First-principles data

With Meep, on r2SCAN+U with the gap of HSE06, we obtain for monoclinic Rb₅GdMo₄O₁₆ [No. 10] a polarization extinction ratio (PER) of the wire grid at 193 nm of 37.7 dB and a wire grid polarizer transmission (193 nm) of 26 %. Calculations on YFeNi4 [Cmmm] with r2SCAN meta-GGA yield a spectral reflectance R(λ) at 450 nm of 59 %, a spectral reflectance R(λ) at 550 nm of 57 %, a spectral reflectance R(λ) at 633 nm of 61 % and a spectral reflectance R(λ) at 650 nm of 62 %. Calculations on Pt8Al2Si [C2/m] with r2SCAN meta-GGA yield a spectral reflectance R(λ) at 450 nm of 53 %, a spectral reflectance R(λ) at 550 nm of 58 %, a spectral reflectance R(λ) at 633 nm of 58 % and a spectral reflectance R(λ) at 650 nm of 58 %. With r2SCAN meta-GGA, we obtain for MnGeN2 [Pna21] (at 600 K) a κL of 18 W/(m·K), a lattice contribution to thermal conductivity in the isotopically pure limit of 19 W/(m·K), a lattice thermal conductivity including grain-boundary scattering (100 nm grains) of 9.1 W/(m·K), a lattice heat diffusivity of 5.8 mm²/s, a volumetric heat capacity at constant volume of 3.18 MJ/(m³ K) and an anharmonic phonon line width in % of frequency (heat-capacity-weighted average) of 1.6. Calculations on hexagonal Mn₃Pb [No. 194] with MACE-MPA-0 (machine-learned potential) yield a GH of 42.57 GPa, a polycrystalline Young's modulus (Hill) of 63.74 GPa, an elastic constant C11 of 74.99 GPa, an elastic constant C12 of -2.92 GPa, an elastic constant C13 of -23.24 GPa and an elastic constant C33 of 77.12 GPa. With MACE-MPA-0 (machine-learned potential), we obtain for NbZr2SiC4 [P3m1] a GH of 33.32 GPa, a polycrystalline Young's modulus (Hill) of 93.18 GPa, an elastic constant C11 of 202.8 GPa, an elastic constant C12 of 131.4 GPa, an elastic constant C13 of 122.4 GPa and an elastic constant C33 of 219.0 GPa. With r2SCAN meta-GGA, we obtain for orthorhombic Hf₃PdC [No. 63] an imaginary part of the dielectric constant due to interband transitions at 0.5 eV of 64, an imaginary part of the dielectric constant due to interband transitions at 0.75 eV of 46, an imaginary part of the dielectric constant due to interband transitions at 1 eV of 33, an imaginary part of the dielectric constant due to interband transitions at 1.25 eV of 32, an imaginary part of the dielectric constant due to interband transitions at 1.5 eV of 27 and an imaginary part of the dielectric constant due to interband transitions at 2 eV of 18. With r2SCAN meta-GGA, we obtain for tetragonal Zn₃GaO₄ [No. 121] a bare Drude plasma energy of 3.94 eV, a smallest eigenvalue of the unscreened plasma frequency tensor of 3.89 eV, a lowest plasmon frequency of 2.11 eV, a spectral width of the transmission window above the plasmon of 3.01 eV, a −ε1/ε2 at 633 nm of 2.2 and a solar absorptance of an opaque sample of 41 %. With r2SCAN meta-GGA, we obtain for Ta2Co2In [P4/mbm] a maximum local spin magnetic moment μ_spin within a sphere of 1.02 μB, an avg. spin splitting (VBM − 1 eV to VBM) of 0.061 eV, an average spin splitting in the lowest 1 eV of unoccupied states of 0.084 eV, a max. current spin polarization P_max of 22 % and an energy of the most stable non-altermagnetic spin configuration with respect to the most stable altermagnetic one of 1.9 meV per magnetic atom. With r2SCAN+rVV10, we obtain for tetragonal MgF₂(110) with a tetragonal Nb₄O₅(201) overlayer a shortest interatomic distance across the interface of 1.96 Å. Calculations on a random solid solution of Sr₀.₂Ca₁.₈CuO₃ [No. 71] with r2SCAN meta-GGA yield an alloy formation energy relative to the end members of 6.0 meV per atom, a ΔH_mix/[x(1 − x)] of 0.202 eV per shared site, a net spin moment ms of 0.00 μB per atom, a ρ of 4.41 g/cm3 and a V/V_Vegard − 1 of 0.1 %. With r2SCAN meta-GGA, we obtain for tetragonal HfTiNbRh [No. 99] an avg. Bader charge (Hf) of 1.09 e, an avg. Bader charge (Ti) of 1.11 e, an avg. Bader charge (Nb) of -0.59 e and an avg. Bader charge (Rh) of -1.60 e. With r2SCAN+rVV10 with HSE06 band edges, we obtain for interstitial Te in Cd3ZnTe4 [P-43m] (in the growth that favours it most) an energy of formation for net charge +3 with the electron chemical potential at the VBM of 2.26 eV, an energy of formation for net charge +2 with the electron chemical potential at the VBM of 1.64 eV, an energy of formation for net charge +1 with the electron chemical potential at the VBM of 1.51 eV, an energy of formation for net charge 0 with the electron chemical potential at the VBM of 1.85 eV, an energy of formation for net charge -1 with the electron chemical potential at the VBM of 3.87 eV and an energy of formation for net charge -2 with the electron chemical potential at the VBM of 5.48 eV. Calculations on tetragonal ScMgZr [No. 129] with r2SCAN meta-GGA yield a spectral width of the hyperbolic regime of 0.00 eV and an absorptive part ε2 of the interband dielectric function averaged from 800 to 2500 nm of 43. With r2SCAN+rVV10, we obtain for orthorhombic SrCu₂SnSe₄ (copper strontium tin selenide) [No. 23] an electric field gradient (EFG) Vzz at strontium nuclei of 1.49 ×10²¹ V/m², an asymmetry parameter of the electric field gradient at Sr of 0.50, a size of the Sr NMR quadrupolar coupling CQ of 11.0 MHz, a max. NQR freq. (Sr) of 1.79 MHz, an electric field gradient (EFG) Vzz at copper nuclei of -7.75 ×10²¹ V/m² and an asymmetry parameter of the electric field gradient at Cu of 0.18. With r2SCAN+rVV10, we obtain for C12H18N4 [P21/c] a CBM effective mass of 5.20 m_0. With r2SCAN+rVV10, we obtain for Rb3Nd2AcSe6 [C2/m] a splitting of the top two valence bands of 0.00 eV. Calculations on rhombohedral In₃GaTe₂Se₂ [No. 160] (-1.2% biaxial strain in the (0001) plane) with r2SCAN+D3(BJ) yield a strain energy per atom of 2.206 meV per atom and an average of the two in-plane principal stresses (tension taken as positive) of -0.945 GPa. With DD-RSH-CAM with spin-orbit coupling, we obtain for monoclinic Na₃AgSn₂S₆ [No. 12] a calculated E_gap of 2.4 eV. Calculations on orthorhombic perovskite calcium iridate with r2SCAN meta-GGA yield a magnetisation μ0M of 0.20 T and a spin polarization P at the Fermi energy of -82 %. In the lab, CaIrO3 (Cmcm) shows a saturation moment per atom of 0.008 μB (polycrystal, 5 K, SQUID magnetometry). Calculations on Ti2Nb2Co [I4/mmm] with r2SCAN meta-GGA yield an electric field gradient (EFG) Vzz at titanium nuclei of 1.43 ×10²¹ V/m², an asymmetry parameter of the electric field gradient at Ti of 0.00, a size of the Ti NMR quadrupolar coupling CQ of 8.52 MHz, a max. NQR freq. (Ti) of 1.83 MHz, an electric field gradient (EFG) Vzz at niobium nuclei of 1.74 ×10²¹ V/m² and an asymmetry parameter of the electric field gradient at Nb of 0.00. Calculations on BiGa2RuO8 [Cmmm] with HSE06 hybrid DFT yield a calculated E_gap of 1.4 eV. With r2SCAN+rVV10 with HSE06 band edges, we obtain for O_S in monoclinic InSiS₃ [No. 12] (site 4i at 0.31 0 0.11, in the growth that favours it most) (remark: further charges may be stable) an energy of formation for net charge +2 with the electron chemical potential at the VBM of 0.02 eV and an energy of formation for net charge 0 with the electron chemical potential at the VBM of 1.06 eV. Calculations on Ge_Lu in triclinic Lu₂Ge₂O₇ (lutetium pyrogermanate) [No. 2] (site 2i at 0.23 0.45 0.24) with r2SCAN with HSE06 band edges yield a (-1/+1) CTL above the VBM of 2.99 eV and a (-1/+1) CTL below the CBM of 2.31 eV. Calculations on Sr3RhTiO7 [I4mm] with r2SCAN meta-GGA yield a magnetic moment per atom of 0.1 μB per atom. With r2SCAN meta-GGA, we obtain for cubic Mg₃Pt₂Ga [No. 227] a shortest Pt–Ga distance of 2.63 Å and a shortest Mg–Pt distance of 2.68 Å. With r2SCAN+SOC, we obtain for MgHg4Se4Te [I-4m2] (remark: doubtful: it includes the strain energy of another functional's geometry) a formation energy per atom of -0.5 eV/atom. Calculations on the monoclinic Cu₂SiSe₃(010)/trigonal SrMg₂Sb₂(0001) heterojunction with r2SCAN+rVV10 with HSE06 band edges yield a valence band discontinuity ΔEv (positive if higher in Cu₂SiSe₃) of -0.05 eV and a conduction band discontinuity ΔEc (positive if higher in Cu₂SiSe₃) of 0.07 eV. Calculations on Pb2IrRhN2 [Pmmm] with HISS yield an electronic DOS in a window of about ±0.2 eV centered on the Fermi energy of 0.294 states/eV per atom. Calculations on holes in NaH2AsO4·H2O [P21/m] with r2SCAN+SOC (remark: The holes are so heavy that they may hop rather than move in bands, which the calculation assumes) yield a thermopower S with 1e+18 carriers/cm³ at 600 K of 840 μV K⁻¹, a thermopower S with 1e+19 carriers/cm³ at 600 K of 642 μV K⁻¹, a thermopower S with 1e+20 carriers/cm³ at 600 K of 443 μV K⁻¹ and a thermopower S with 1e+21 carriers/cm³ at 600 K of 246 μV K⁻¹. With r2SCAN meta-GGA, we obtain for Gd2Tl [P63/mmc] a maximum atomic magnetic moment μ_max of 7.66 μB, a magnetisation μ0M of 0.00 T, an abs((N_↑ − N_↓)/(N_↑ + N_↓)) at EF of 0.00 % and an energy of the lowest non-ferromagnetic order relative to the ferromagnetic state of -5 meV per magnetic atom. With r2SCAN+U, we obtain for rhombohedral MnIn₂TiO₆ [No. 146] an electron effective mass in the ab plane of 0.34 m_0 and an electron effective mass along the c axis of 0.50 m_0.